Calculated properties

## CaBa₂S₃(100) surface (No. 71), slab thickness = 8.6 Å
sX-LDA results
computed smallest direct gap: 2.638 eV

## Co3CuN (Pm-3m)
r2SCAN results
magnetization M: 0.98 μB per atom

## Ti₂ZnMnO₆ (No. 146), In_Zn defect, sublattice concentration 1/4
r2SCAN+rVV10 results
maximum site-projected spin moment: 4.223 μ_B

## ordered Hg₀.₅Cd₀.₅Se (No. 122)
r2SCAN+rVV10 results
minimum cadmium–selenium bond distance d_min: 2.64 Å
minimum mercury–selenium bond distance d_min: 2.66 Å

## Al₈Ag₃Sr₃ (No. 71)
r2SCAN results
number of 4d electrons per silver atom in filled states: 9.8
Ag 4d-band center vs. EF (occupied states): -5.42 eV
number of 3p electrons per aluminum atom in filled states: 2.5
Al 3p-band center vs. EF (occupied states): -2.61 eV

## YMg3Zn (P21/m)
r2SCAN results
bare intraband plasma frequency ħω_p: 4.29 eV
smallest principal Drude plasma energy ħω_p: 3.06 eV
lowest volume plasmon energy Ep: 11.67 eV
localized surface plasmon resonance quality factor −ε1/ε2 at 633 nm: 0.45
opaque-surface solar absorptance α_sol: 32 %
daylight transmission at 10 nm thickness: 24 %

## Cr₄Co₃LaO₁₂ (No. 204)
r2SCAN+U results
energy above hull (E_hull): 62 meV per atom
density ρ: 5.99 g/cc

## Mg2GeSe4 (I-42m)
r2SCAN+rVV10 results
magnetization M: 0.00 μB per atom

## KBa3TaO6 (R-3c)
HSE06 results
computed electronic band gap: 5.03 eV

## Bi4Te5S (Cm)
r2SCAN + SOC results
remark: The undoped crystal's own electrons and holes change the coefficient by 10 μV/K or more up to 10¹⁹ per cm³ at 300 K, up to 10²⁰ at 600 K and up to 10²⁰ at 900 K, and the second set's often at heavier doping and lower temperature too. Those values, of which some even have their sign reversed, hang on the gap, and on giving electrons and holes the same relaxation time. r2SCAN usually makes a gap too narrow. HSE06 gives these bands a gap of 0.04 eV
electrical conductivity per relaxation time σ/τ of the undoped material in its most conductive direction at 300 K: 1.1 ×10¹⁸ per Ω m s
electrical conductivity per relaxation time σ/τ of the undoped material in its most conductive direction at 600 K: 4.7 ×10¹⁸ per Ω m s
electrical conductivity per relaxation time σ/τ of the undoped material in its most conductive direction at 900 K: 9.1 ×10¹⁸ per Ω m s
undoped σ/τ along the second-best conducting axis at 300 K: 0.93 ×10¹⁸ per Ω m s
undoped σ/τ along the second-best conducting axis at 600 K: 4.0 ×10¹⁸ per Ω m s
undoped σ/τ along the second-best conducting axis at 900 K: 7.9 ×10¹⁸ per Ω m s

## Ir6Ga3Sn2B2 (P-62m)
r2SCAN results
average net Bader charge per Ir atom: -0.77 e
average net Bader charge per Ga atom: 0.78 e
average net Bader charge per Sn atom: 0.90 e
average net Bader charge per B atom: 0.23 e

## AlAuPt₂ (No. 123)
optB86b-vdW results
V/N: 15.4 Å³ per atom

## Li7NbO6 (R3), F on O's site, site 9b at 0.05 0.68 0.1
r2SCAN with HSE06 band edges results
remark: further charges may be stable; The perfect crystal gains by a distortion that a defect or a carrier set off in another calculation, so it is probably unstable at 0 K, and these numbers are for the undistorted form
(0/1+) defect level above the top of the valence band: 4.34 eV
(0/1+) defect level below the bottom of the conduction band: 1.02 eV

## Bi₄As₃Te (No. 6)
r2SCAN+rVV10 results
bulk modulus B0: 44 GPa

## AlB2-type titanium diboride (No. 191)
optPBE-vdW results
remark: doubtful
intraband plasma frequency ωp (E ∥ c): 3.332 eV

## Mg2Hg2SSe3 (P3m1), on the lattice of Mg2Cd2SSe3
PBEsol results
Hill-averaged shear modulus GH: 13.89 GPa
modulus of elasticity (Hill average): 38.41 GPa
c11: 75.21 GPa
c12: 49.08 GPa
c13: 40.76 GPa
c33: 81.02 GPa

## rocksalt scandium mononitride (No. 225)
revPBE+D3 results
V/N: 11.1 Å³ per atom
experimental value: volume = 10.94 Å³/atom (diffraction)

## Mn₂TaZr (No. 123)
r2SCAN results
magnitude of e²qQ/h at the Ta site: 223 MHz
highest nuclear quadrupole resonance frequency of tantalum: 47.8 MHz
principal component of the electric field gradient at the manganese site: 0.53 ×10²¹ V/m²
EFG asymmetry (Mn): 0.00
magnitude of e²qQ/h at the Mn site: 4.24 MHz
highest nuclear quadrupole resonance frequency of manganese: 1.27 MHz

## SnAlAg₂S₄ (No. 82)
HSE06 results
computed electronic band gap: 0.00 eV

## Rh₂LaGeSb (No. 129)
r2SCAN results
hyperbolic bandwidth: 0.00 eV
average interband dielectric loss factor ε″ over the 800–2500 nm band: 34

## Th(SeO3)2 (P21/c)
HSE06 results
computed electronic band gap: 5.57 eV

## RhTl₂NaCl₆ (No. 225)
r2SCAN+rVV10 results
energy above hull (E_hull): 27 meV per atom
cohesive energy Ec: 3.24 eV per atom
density ρ: 5.04 g/cc
ΔHf (incl. SOC): -1.250 eV per atom

## NbThB₄ (No. 65)
r2SCAN results
G: 173 GPa
Young's modulus E: 407 GPa

## PuNp₂O₆ (No. 71)
r2SCAN shifted to the HSE06 gap results
computed energy difference ΔE (absorption onset minus band gap): 0.05 eV
direct absorption onset at α = 10 μm⁻¹: 2.33 eV
optical absorption coefficient for vertical transitions at a wavelength of 589 nm: 0.00 per μm
η_max of an ideal 0.5 μm thick solar cell (direct transitions only): 15.8 %